* In3BAl2Sb6 (space group Pmm2, orthorhombic): r2SCAN average volume per atom 30.0 Å3/atom
* wurtzite-kesterite Ag2ZnSiS4, -1.5% (010) biaxial strain: HSE06 average volume per atom 20.9 Å3/atom
* TaVCo2 (space group P2_1/m, monoclinic): PBEsol average volume per atom 12.8 Å3/atom
* BeZnGe2As4 (space group I-4, tetragonal): PET-OMat-S (machine-learned potential) average volume per atom 21.9 Å3/atom
* Zr11N16 (space group P-4, tetragonal): r2SCAN average volume per atom 11.5 Å3/atom
* CaLa3Mg5 (space group P-3m1, trigonal): r2SCAN average volume per atom 30.4 Å3/atom
* C7H5BrO2 (space group P21): PET-MAD-S 1.6+D3(BJ) (machine-learned potential) average volume per atom 10.9 Å3/atom
* CuAl(S0.75Se0.25)2 (space group I-42d, tetragonal), randomly mixed alloy: r2SCAN average volume per atom 19.1 Å3/atom
* Rb2Na2Cd2TeSe3 (space group Pm): PBEsol average volume per atom 30.8 Å3/atom
* Ca3SeTe2 (space group P-3m1, trigonal): HSE06 average volume per atom 30.3 Å3/atom
* ordered MgBr0.5I1.5 (space group Pm, monoclinic): r2SCAN+rVV10 average volume per atom 32.6 Å3/atom
* Ga2Al2GeSb2Te (space group P2_12_12, orthorhombic): r2SCAN+rVV10 average volume per atom 27.6 Å3/atom
* Al3BN2P2 (space group P-4m2, tetragonal): HISS average volume per atom 12.7 Å3/atom
* Ga5Si (space group P2/m): r2SCAN average volume per atom 19.5 Å3/atom
* Hf5WZn2 (space group I4/mmm, tetragonal): r2SCAN+SOC average volume per atom 19.1 Å3/atom
* SrAg2SnS4 (space group I222, orthorhombic), uniaxial [010] strain of -2.4%: PET-OMAD-S+D3(BJ) (machine-learned potential) average volume per atom 21.7 Å3/atom
* WTaS2Se2 (space group P-6m2): HSE06+D3(BJ) average volume per atom 18.6 Å3/atom
* KRbAl2Te4 (space group P2/m): r2SCAN+D3(BJ) average volume per atom 35.7 Å3/atom
* ordered Hf0.5Ti0.5Se2 (space group P2/m, monoclinic): r2SCAN+rVV10 average volume per atom 23.7 Å3/atom
* cubic scandium dodecaboride: r2SCAN average volume per atom 7.8 Å3/atom [expt.: volume 7.80 Å³/atom (diffraction)]
* Ag2P2O7 (space group C2/m, monoclinic): r2SCAN average volume per atom 12.7 Å3/atom
* Mg3HgSSe3 (space group Amm2, orthorhombic): MACE-MPA-0 (machine-learned potential) average volume per atom 27.1 Å3/atom
* Y3Ga5SiO14 (space group P3, trigonal): r2SCAN average volume per atom 11.9 Å3/atom
* Y2GaSi (space group Pm): PBEsol (remark: doubtful: it relaxed to a cell whose proportions differ from the given one's by over 8%) average volume per atom 22.1 Å3/atom